Computed values

According to PET-MAD-S 1.6 (machine-learned potential), NbAlC (P4/nmm) (remark: without LO-TO splitting) has an ω_max(Γ) of 733 1/cm.
According to r²SCAN, for the best-conducting or the mean polarisation, Ti2O2NI (P21/m) has a lowest plasmon energy (best-conducting or mean polarization) of 3.03 eV.
At the PBEsol level, Hf5C2N3 (C2/m) shows a cell length a of 10.66 Å, a b-axis lattice constant of 3.216 Å, a c-axis length of 7.875 Å and an interaxial angle β in the conventional cell of 119.6 °.
According to PBE, ScRu2Ga (Fm-3m) has a ρ_calc of 8.69 g/cc, an E_hull (compound itself excluded from the hull) of 14 meV atom⁻¹, an atomisation energy per atom of 5.47 eV per atom and a density of states at the Fermi level of 1.25 per eV per atom.
According to PBEsol, MnPtTeSe (Pma2) (2 + 2 superlattice) has an E_f of -0.10 eV per atom.
According to r²SCAN+rVV10, Pd3C2O2 (P-31m) (wavelength: 775, thickness: 10) has a CIE b* of 8, a CIELAB chroma of 8, a solar absorptivity of a planar surface of 57 %, a visible light transmittance of a film 10 nm thick of 52 %, a bandwidth of hyperbolic dispersion of 0.73 eV and a reflectance difference between polarizations at 775 nm of 23 points.
According to r²SCAN, Al2O3: α-Al2O3 with 1 C and 2 H added, structure 1d39ac has a net change in energy since the start of -7.63 eV.
At the r²SCAN level, Ti6Nb2Se (P-62m) shows a mean atomic volume of 17.2 Å³ per atom.
According to HSE (25% exact exchange in Si, 33% in Ge) defect energies with mass action, Si with 30% Ge, doped with 10^18.65 cm⁻³ B, grown at 900 °C with 10^−1.5 bar of hydrogen, annealed at 725 °C has a log₁₀ of the free-hole density n_h in cm⁻³ of 18.65 and a supersaturation Δμ of -0.0362 eV.
At the r²SCAN+rVV10 level, double perovskite Ba2ScTaO6 (Fm-3m) shows a net magnetic moment μ of 0.00 μ_B/atom.
In the lab, LiCl (Fm-3m) shows a shear modulus of 20.04 GPa (rock salt, 300 K, Hill average of single-crystal constants, ultrasonic pulse), a Young's modulus of 47.97 GPa (NaCl structure, polycrystal, 298 K, Voigt-Reuss-Hill average of single-crystal constants, from single-crystal elastic constants), a C11 of 49.4 GPa (single crystal, 300 K), a C12 of 23.1 GPa (single crystal, 300 K) and a C44 of 24.9 GPa (300 K). At the PBE+D3(BJ) level, B1 lithium chloride shows a VRH shear modulus G of 28.18 GPa, an aggregate Young's modulus Y (VRH) of 67.59 GPa, an elastic modulus C11 of 73.82 GPa, an elastic modulus C12 of 19.28 GPa and an elastic modulus C44 of 28.80 GPa.
At the r²SCAN level, NaTlO2 (R-3m) shows a mean atomic volume of 13.4 Å³ per atom.
According to LDA, Ga2AlN3 (P3m1) has an electron band mass of 0.22 m0.
According to PBE, calcium cyanamide (R-3m) (under an applied pressure of 2 GPa) has an electron band mass of 0.61 m0.
In the lab, ZnSe (F-43m) shows a band gap of 2.7 eV (p-type). According to HSE06@PBE, zinc-blende ZnSe (+1% equibiaxial strain in (001)) has a calculated bandgap energy of 2.30 eV.
At the r²SCAN+rVV10 level, NaCaSb (Pnma) shows a ρ_calc of 3.57 g/cc, an E_hull (compound itself excluded from the hull) of -46 meV atom⁻¹ and an atomisation energy per atom of 3.01 eV per atom.
According to DD-r²SCANH with spin-orbit coupling, KNa(IO3)2 (R3) has a lowest direct band-to-band transition energy minus band gap in DD-r2SCANH of 0.05 eV.
According to r²SCANh, NaAl3P2Se2 (P-4m2) has a mean atomic volume of 23.4 Å³ per atom.
At the PET-MAD-S 1.6+D3(BJ) (machine-learned potential) level, a 2D sheet of KYF2I2 (R3m) (1-layer slab) shows a cleavage energy E_cl of 0.64 J/m2.
Experiment gives NaTiO2 (R-3m) a = 3.045, c = 16.262 Å (295 K, powder diffraction). According to PBEsol, O3-NaTiO2 has a ρ_calc of 4.115 g/cc, an average nearest-neighbour interatomic distance of 2.127 Å, a cell length a of 2.955 Å, a c-axis length of 16.46 Å and an average of the 3 shortest interatomic distances from the O site of 2.058 Å.
As measured, SiC (3C, F-43m) has a smallest direct gap of 6.0 eV (298 K). According to PBE, 2H-SiC (P63mc) has a calculated direct gap E_g,dir of 3.965 eV.
According to r²SCAN, TlV4O10 (C2/m) has a calculated bandgap energy of 0.00 eV.
According to HSEsol, CdGaAlS4 (I-4) has a calculated bandgap energy of 3.67 eV.
According to r²SCAN+U fit to orders, mean field, TiVCl6 (R-3) (transition: Curie) has a MFA Curie temperature from a fit to different magnetic orderings of 47 K.
According to r²SCAN, LaAuO2 (R-3m) has a calculated bandgap energy of 2.88 eV.
Measurements on PbF4 (I4/mmm) find a density of 6.7 g/cm³ (tetragonal, 298 K) and a cohesive energy of 3.02 eV per atom (heats of formation). According to r²SCAN+rVV10, lead tetrafluoride (I4/mmm) has a ρ_calc of 6.66 g/cc, an E_hull (compound itself excluded from the hull) of 33 meV atom⁻¹ and an atomisation energy per atom of 3.40 eV per atom.
According to PBE+D3, a (010)-oriented Ge7C surface (Cm) (3.8-Å-thick slab) has a calculated bandgap energy of 0.66 eV.
At the LDA+U level, Ag2InGaO4 (P-6m2) shows a calculated bandgap energy of 0.25 eV.
At the r²SCAN+rVV10 level, MgTlSb (Pnma) shows a lowest optical phonon frequency of 28 1/cm and a highest phonon frequency at Γ with the non-analytical term correction of 243 1/cm.
Measurements on CuInS2 (I-42d) find a volume of 21.22 Å³/atom (diffraction). According to self-consistent phonons (a learned potential corrected by r²SCAN, on DFT's structure as the potential relaxed it when warm), chalcopyrite copper indium sulfide (temperature: 300) has a static frequency of the softest supercell mode at room temperature from SCPH with an r2SCAN-corrected MLIP of 34 1/cm, a lowest cell-doubling ω_static (SCPH, 300 K, r2SCAN-corrected MLP) of 50 1/cm, a static SCPH frequency of the lowest zone-center optical mode at room temperature using an r2SCAN-corrected MLIP of 67 1/cm, a static frequency of the lowest zone-center optical phonon, if polar, at room temperature (SCPH, r2SCAN-corrected potential) of 67 1/cm, a degree of anharmonicity at room temperature (SCPH, machine-learned potential corrected to r2SCAN) of 0.28 and a volume at room temperature from SCPH with an r2SCAN-corrected machine-learned potential of 21.42 Å³ per atom.
According to r²SCAN+rVV10, NaYCl4 (P-1) has a mean atomic volume of 24.4 Å³ per atom.
According to r²SCAN, Cs12Ag6F19 (P21/m) has an E_f of -2.27 eV per atom.